First-principles data

Task: estimate the r2SCAN+D3(BJ) result for C5H5Br2N (space group Pca21, No. 29) (pressure: 4.5 GPa).
Answer: volume 10.8 Å³ per atom
In experiments on C5H5Br2N (Pca21) at ambient pressure, the volume is 13.59 Å³/atom (293 K, diffraction).

Q: What does rMS-RPBEl give for WC-type MoP?
A: The volume is 14.4 Å³ per atom.
In the lab, it shows a volume of 14.35 Å³/atom (diffraction).

Task: estimate the r2SCAN meta-GGA result for Ce2CmN3 (space group Immm, No. 71).
Answer: volume 16.2 Å³ per atom

Q: What does r2SCAN meta-GGA give for FrAu2CuSe2 (space group C2/m) (-2% uniaxial strain along [010])?
A: The volume is 32.3 Å³ per atom.